Computed values

According to DFT (r2SCAN), ZnGeAsP in Cc has a formation energy of -0.26 eV per atom.
According to DFT (r2SCAN), V$_3$Mn$_4$Al in Pmmm has a site moments (Al) of -0.11 μB.
According to DFT (r2SCAN), BaSrLaBiO$_6$ in Pc (at 300 K) has a cubic forces at classical thermal displacements percent of harmonic of 16, a four phonon percent of heat carrying phonons scattering of 24 and a tunnelling percent of conductivity of 32.
According to HISS+SOC, chalcopyrite MgGeP$_2$ (-2% biaxial strain in the (100) plane) has a lowest optical phonon at the zone centre (negative if imaginary) of 118.9 cm⁻¹.
At the r2SCAN+rVV10+SOC level, SnGe$_3$Si$_6$ in I-4m2 shows a volume of 22.0 Å³ per atom.
According to r2SCAN+rVV10, NaPuSn$_2$Te$_4$ in P2/m has a mean electron effective mass of 10.00 electron masses.
According to r2SCAN+rVV10 with HSE06 band edges, a missing Se atom (v$_{\mathrm{Se}}$) in AgScP$_2$Se$_6$ in P-31c (in the growth that favours it most) (remark: further charges may be stable) has a formation energy with Fermi level at valence band top (charge 0) of 1.01 eV.
At the DFT (r2SCAN) level, Mg$_2$Ir$_2$PdZn$_5$ in P4/mbm shows an interband ε2 (0.5 eV) of 93, an interband ε2 (0.75 eV) of 60, an interband ε2 (1 eV) of 33, an interband ε2 (1.25 eV) of 27, an interband ε2 (1.5 eV) of 20 and an interband ε2 (2 eV) of 12.
At the DFT (r2SCAN) level, V$_2$RuC in R-3m shows a permittivity at 633 nm (ε1) of -3.7 and a permittivity at 633 nm (ε2) of 28.
According to DFT (r2SCAN), Cs$_2$PtH$_4$ in P4$_2$/mnm has a rms displacement at 298 K (Cs, c) of 0.196 Å, a rms displacement at 298 K (Cs, perpendicular to c) of 0.182 Å, a rms displacement at 298 K (Pt, c) of 0.172 Å, a rms displacement at 298 K (Pt, perpendicular to c) of 0.157 Å, a rms displacement at 298 K (H, c) of 0.219 Å and a rms displacement at 298 K (H, perpendicular to c) of 0.238 Å.
According to DFT (r2SCAN), TiMo in Cmmm has a plasma frequency of 6.95 eV, a rms Fermi velocity of 5.20 ×10⁵ m/s, a resistivity times mean free path of 5.70 ×10⁻¹⁶ Ω m², a lowest plasma frequency of 6.78 eV, a highest plasma frequency of 7.10 eV and a resistivity times mean free path along best axis of 5.42 ×10⁻¹⁶ Ω m².
At the PBEsol+SOC level, Hf2MoSb in P4/mmm shows a density of states within about 0.2 eV of the Fermi level of 0.720 states/eV per atom.
According to DFT (r2SCAN), Hf$_4$MgC$_2$As in P-6m2 has a density of 10.21 g/cm³, a mean distance to the nearest neighbour of 2.465 Å, a lattice constant a of 3.344 Å, a lattice constant c of 14.06 Å and a mean distance from the Mg site to its 12 nearest neighbours of 3.313 Å.
At the optB88-vdW level, alpha-PbO (+3% biaxial strain in the (110) plane) shows a volume of 21.8 Å³ per atom. As measured, unstrained PbO (P4/nmm) has a volume of 19.64 Å³/atom (2 K, diffraction).
At the DFT (r2SCAN) level, TeOF$_2$ in P2$_1$ shows a powder d of 0.93 pm/V, a largest d with pump and harmonic polarised alike of 1.58 pm/V and a Miller ratio of 0.082 pm/V.
At the DFT (r2SCAN) level, Zr$_2$Ga$_2$Al in C2/m shows a formation energy of -0.66 eV per atom.
According to DFT (r2SCAN), NbWMo in P3m1 has a states at the Fermi level of 0.45 per eV per atom.
At the r2SCAN shifted to the HSE06 gap level, Sc(HPO$_4$)(H$_2$PO$_4$)·H$_2$O in P2$_1$/c shows a refractive index at long wavelengths of 1.57, an electronic permittivity of 2.47, a refractive index at 589 nm of 1.58, a birefringence at long wavelengths of 0.025, a birefringence at 589 nm of 0.026 and a Abbe number of 68.
According to DFT (r2SCAN), Cs4CdGe2O7 in P-1 has a mean Bader basin volume (Cs) of 36.3 Å³, a mean Bader basin volume (Cd) of 21.7 Å³, a mean Bader basin volume (Ge) of 8.2 Å³ and a mean Bader basin volume (O) of 18.3 Å³.
According to r2SCAN+U, PaHfMoO$_6$ in P-31c has a quadrupole coupling size (Mo) of 0.979 MHz, a highest NQR line (Mo) of 0.294 MHz, a field gradient Vzz (O) of 4.26 ×10²¹ V/m², a field gradient's asymmetry (O) of 0.46, a quadrupole coupling size (O) of 2.64 MHz and a highest NQR line (O) of 0.761 MHz.
At the DD-RSH-CAM level, an As-on-Ge substitution (As$_{\mathrm{Ge}}$) in cristobalite-like GeSe$_2$ in I-42d shows a transition level above valence band (+1/0) of 1.55 eV, a transition level below conduction band (+1/0) of 1.45 eV, a transition level above valence band (0/-1) of 1.62 eV and a transition level below conduction band (0/-1) of 1.37 eV.
According to DFT (r2SCAN), olivine-type NaGdGeO$_4$ has a rms displacement along one axis at 298 K (Na) of 0.111 Å, a rms displacement along one axis at 298 K (Gd) of 0.072 Å, a rms displacement along one axis at 298 K (Ge) of 0.072 Å and a rms displacement along one axis at 298 K (O) of 0.092 Å.
According to hybrid DFT (HSE06), the vacancy-H pair (v$_{\mathrm{Hf}}$–H$_{\mathrm{i}}$) in baddeleyite-type HfO$_2$ (remark: the host may rearrange around v_Hf–H_i(-5); v_Hf–H_i(-5) may not be converged) has a transition level above valence band (-3/-5) of 5.36 eV and a transition level below conduction band (-3/-5) of 0.32 eV.
At the r2SCAN+rVV10 level, the CdZnTe$_2$(100) [zincblende (110)]/HgCdTe$_2$(112) [zincblende (110)] heterojunction, fit 4 (remark: not checked against measurements) shows a valence offset (film less substrate) of -0.11 eV and a conduction offset (film less substrate) of 0.96 eV.